DFT results

Task: estimate the PBEsol result for calcium metagermanate wollastonite (space group No. 2) (+1.6% biaxial strain in the (001) plane).
Answer: calculated band gap 3.4 eV

Task: estimate the PET-OMat-S (machine-learned potential) result for orthorhombic Cr3VB2 (space group No. 42) (+1.6% uniaxial strain along [001]).
Answer: lowest optical-branch frequency at the BZ center (negative for an imaginary mode) -157.4 cm⁻¹

Q: What does r2SCAN give for orthorhombic PtCaGe (space group No. 44)?
A: The volume is 20 Å³/atom.
As measured, PtCaGe (Pnma) has a volume of 19.59 Å³/atom (diffraction).

Task: estimate the PET-MAD-S 1.6+D3(BJ) (machine-learned potential) result for tetragonal strontium gallium sulfide (space group No. 97).
Answer: lowest optical-branch frequency at the BZ center (negative for an imaginary mode) 67.40 cm⁻¹

Q: What does r2SCAN give for rhombohedral GaZn2PdSc4 (space group No. 166)?
A: The d_NN(Sc–Pd) is 2.85 Å, the d_NN(Sc–Zn) is 2.85 Å and the d_NN(Sc–Ga) is 2.89 Å.

Q: What does HSE06 give for monoclinic Ba2RbP5O15 (space group No. 7)?
A: The volume is 15 Å³/atom.
In experiments on Ba2RbP5O15 (Pc), the volume is 14.94 Å³/atom (173 K, diffraction).

Q: What does r²SCAN+rVV10 give for I4/mcm W2B(211) on R32 Ni3Se2(10-11)?
A: The work of separation per unit area is 2.99 J m-2, the shortest interatomic distance across the interface is 1.92 Å and the work function of W2B minus that of Ni3Se2 is 0.201 eV.

Q: What does r2SCAN give for trigonal CaBa3Sb2O9 (space group No. 164)?
A: The Ba 5p PDOS per atom integrated over occupied states is 5.9, the centre of gravity of the occupied Ba 5p states with respect to the top of the valence band is -10.52 eV, the Sb 5s PDOS per atom integrated over occupied states is 0.7, the centre of gravity of the occupied Sb 5s states with respect to the top of the valence band is -7.67 eV, the Sb 5p PDOS per atom integrated over occupied states is 1.1 and the centre of gravity of the occupied Sb 5p states with respect to the top of the valence band is -4.22 eV.

Q: What does r2SCAN give for orthorhombic HfY3N4 (space group No. 65)?
A: The rigidity modulus is 147 GPa and the elastic modulus is 353 GPa.

Task: estimate the r²SCAN + spin-orbit coupling result for C5H4N2O7U (space group P21/c).
Answer: SOC-corrected r2SCAN band gap 2.46 eV

Q: What does r2SCAN give for monoclinic SnAuLa4 (space group No. 11)?
A: The saturation magnetization is 0.006 T and the spin polarization at E_F is 4 %.

Task: estimate the r²SCAN+rVV10 result for Cs2ZrBi2 (space group Ibam).
Answer: electron density-of-states effective mass 4.3 m_0, N_C (300 K) 2.2e+20 cm^-3, energy offset of the second conduction band from the first 0.02 eV, hole mass 0.35 m_0, hole DOS mass m_dh 0.65 m_0 and effective valence band density of states (300 K) 1.3e+19 cm^-3